Simulation summary

MgCd4O5 in I-4, no. 82 | r2SCAN meta-GGA | highest lattice vibrational frequency: 556 cm-1 | zone-center wavenumber ν_LO of the highest longitudinal mode: 554 cm-1 | phonon band center: 285 cm-1 | T_D derived from the average phonon frequency: 547 K | max. phononic bandgap width: 85 cm-1 | phonon zero-point energy E_ZP: 53.1 meV per atom
(0001) W2TeS3 surface in P63/mmc, no. 194, against: TiO2 | r2SCAN+rVV10 | surface ionisation energy I at the semilocal level: 5.03 eV | surface semi-local DFT electron affinity (EA): 3.97 eV
La2Pt8NiPd in P63/mmc, no. 194 | MACE-MPA-0 (machine-learned potential) | average volume per atom: 18.7 Å³ per atom
ZnInPS in R3m, no. 160, tin incorporated on the indium sublattice (Sn_In) | DD-RSH-CAM (remark: further charges may be stable) | E(+1/0) - E_VBM: 1.94 eV | E_CBM - E(+1/0): 0.02 eV
Y2Ni3Si5 in Ibam, no. 72 | r2SCAN meta-GGA | G: 84 GPa | E: 211 GPa
CdCl2-type CdBr2, holes | HSE06+SOC | Seebeck coefficient (1e+18 cm⁻³ doping, 600 K): 814 uV/K | Seebeck coefficient (1e+19 cm⁻³ doping, 600 K): 616 uV/K | Seebeck coefficient (1e+20 cm⁻³ doping, 600 K): 418 uV/K | Seebeck coefficient (1e+21 cm⁻³ doping, 600 K): 223 uV/K
Zr2ZnAs in P21/m, no. 11 | r2SCAN meta-GGA | wavelength at the reflectance minimum: 390 nm | reflectance at the local minimum of the reflection spectrum: 42 %
Fe5Ir in Amm2, no. 38 | DFT-LDA (remark: doubtful) | net magnetic moment μ: 0.00 Bohr magnetons per atom
SrAu2Te2 in I4/mmm | DFT (PBEsol) | calculated band gap: 0.00 eV
Sr2Pd3PtZn4 in P-4m2, no. 115 | r2SCAN meta-GGA | unscreened plasma energy of the conduction electrons: 3.56 eV | minimum unscreened ħω_p over polarizations: 2.16 eV | lowest plasmon energy: 10.52 eV | localised surface plasmon Q factor (−ε_1/ε_2) for 633 nm light: 0.87 | solar energy absorption of an opaque layer: 33 % | T_lum (film thickness 10 nm): 35 %
YOI on WS2 | r2SCAN+rVV10 | binding energy between the layers: 13.7 meV Å⁻² | interlayer spacing: 3.61 angstrom | interface dipole energy: -0.0609 eV
VW4Se10 in R3m, no. 160, temp. 600 K | r2SCAN+rVV10 | percentage ratio of third-order to harmonic forces under classical thermal sampling: 18 | percentage of the inverse lifetime of heat-carrying phonons due to four-phonon collisions: 6 | off-diagonal contribution to lattice thermal conductivity in percent: 0.00
Zr5Pt in Cm | r2SCAN meta-GGA | unscreened plasma energy of the conduction electrons: 2.73 eV | minimum unscreened ħω_p over polarizations: 2.25 eV | lowest plasmon energy: 15.46 eV | localised surface plasmon Q factor (−ε_1/ε_2) for 633 nm light: 0.12 | solar energy absorption of an opaque layer: 37 % | T_lum (film thickness 10 nm): 19 %
Sc2NiP in Amm2, no. 38 | r2SCAN meta-GGA | zz component of the Ni electric-field-gradient tensor in its principal axis system: 2.60 ×10²¹ V/m² | η_Q(Ni): 0.42 | magnitude of the Ni quadrupole coupling constant: 10.2 MHz | highest NQR transition frequency for Ni: 5.24 MHz | zz component of the P electric-field-gradient tensor in its principal axis system: -1.71 ×10²¹ V/m² | η_Q(P): 0.02
V3Rh7 in C2/m, no. 12 | r2SCAN meta-GGA | absorptive part of the interband relative permittivity at 3 eV: 25 | absorptive part of the interband relative permittivity at 5 eV: 6.6
glassy Zr–Al–Hf–Nb–O (17.3 at.% Zr, 9.7 at.% Al, 5.5 at.% Hf, 2.1 at.% Nb and 65.4 at.% O) | r2SCAN+rVV10 (remark: a learned potential made the glass) | ρ: 5.69 g/cm3
hP16-WB3 in P63/mmc, neutral W vacancy (site 2 of 2), 48-atom cell, B-rich | DFT-LDA (remark: doubtful: it includes the strain energy of another functional's geometry) | formation energy: 4.28 eV
NbWMo in I4mm, no. 107 | r2SCAN meta-GGA | bulk modulus K: 254 GPa
Pb2AlSnS5 in Cmc21 | r2SCAN meta-GGA | PDOS(E_F) of lead 6s orbitals per eV per atom of Pb: 0.019 | PDOS(E_F) of lead 6p orbitals per eV per atom of Pb: 0.11 | PDOS(E_F) of aluminum 3p orbitals per eV per atom of Al: 0.031 | PDOS(E_F) of tin 5s orbitals per eV per atom of Sn: 0.75 | PDOS(E_F) of tin 5p orbitals per eV per atom of Sn: 0.054 | PDOS(E_F) of sulfur 3p orbitals per eV per atom of S: 0.24
ScHfCuZn in P4mm, no. 99 | r2SCAN meta-GGA | stiffness matrix element C11: 142 GPa | stiffness matrix element C12: 76.0 GPa | stiffness matrix element C13: 92.9 GPa | stiffness matrix element C33: 139 GPa | stiffness matrix element C44: 59.4 GPa | stiffness matrix element C66: 69.5 GPa
K3NaBr4 in Cmmm, no. 65 | r2SCAN+rVV10 | average volume per atom: 32.6 Å³ per atom
YScCu2 in Amm2, no. 38 | r2SCAN meta-GGA | unscreened plasma energy of the conduction electrons: 3.57 eV | minimum unscreened ħω_p over polarizations: 3.12 eV | lowest plasmon energy: 12.78 eV | localised surface plasmon Q factor (−ε_1/ε_2) for 633 nm light: 0.88 | solar energy absorption of an opaque layer: 39 % | T_lum (film thickness 10 nm): 44 %
VMn2Ge in P4/mmm, no. 123, biaxial ε_∥ = +2.4%, (100) plane | LDA+SOC | net magnetic moment μ: 0.20 Bohr magnetons per atom
La6SbSe5 in C2/m, no. 12 | r2SCAN+rVV10 | worst-axis ρ_0λ: 19.5 ×10⁻¹⁶ Ω m²
chalcostibite CuSbS2 in Pnma, no. 62, biaxial ε_∥ = -0.5%, (001) plane | HSE06 hybrid DFT | calculated smallest direct gap: 1.656 eV [measured: unstrained CuSbS2 (Pnma): smallest direct gap 1.45 eV (powder, diffuse reflectance)]
NaSnP in P63mc, no. 186 | r2SCAN+SOC (remark: The undoped crystal's own electrons and holes change the coefficient by 10 μV/K or more up to 10¹⁹ per cm³ at 900 K, and the second set's often at heavier doping and lower temperature too. Those values hang on the gap, and on giving electrons and holes the same relaxation time. r2SCAN usually makes a gap too narrow. HSE06 gives these bands a gap of 1.04 eV) | 600 K intrinsic carrier concentration: 3.5e+16 cm⁻³ | 900 K intrinsic carrier concentration: 9.3e+17 cm⁻³
YMg2Pd4Sn in R-3m, no. 166 | r2SCAN meta-GGA | real permittivity ε′ at 633 nm: -8.7 | imaginary part of the dielectric function at 633 nm: 13
La4CSe3 in P2/c, no. 13 | r2SCAN+rVV10 | electron occupation of the 5d subshell per lanthanum atom: 2.0 | electron occupation of the 4f subshell per lanthanum atom: 0.2 | barycentre of the filled part of the La 4f band referenced to the Fermi energy: -2.41 eV | electron occupation of the 2p subshell per carbon atom: 3.2 | barycentre of the filled part of the C 2p band referenced to the Fermi energy: -1.63 eV | electron occupation of the 4p subshell per selenium atom: 4.5
LaPdIn2 in Cmcm, no. 63 | PBEsol+DMFT | largest screened d-shell local moment in the paramagnetic phase: 0.011 μ_B | maximum short-time (τ = 0) d-shell moment: 0.725 μ_B | effective mass enhancement: 1.003
CsPtSn2 in Cmcm, no. 63 | r2SCAN meta-GGA | calculated band gap: 0.00 eV
orthorhombic SiS2 | HSE06 hybrid DFT | calculated band gap: 3.84 eV
TaMoS4 in Cm | r2SCAN+rVV10 | electron mass parallel to the c-axis: 0.50 m_e | electron effective mass along the b axis: 1.1 m_e | effective electron mass along a*: 17 m_e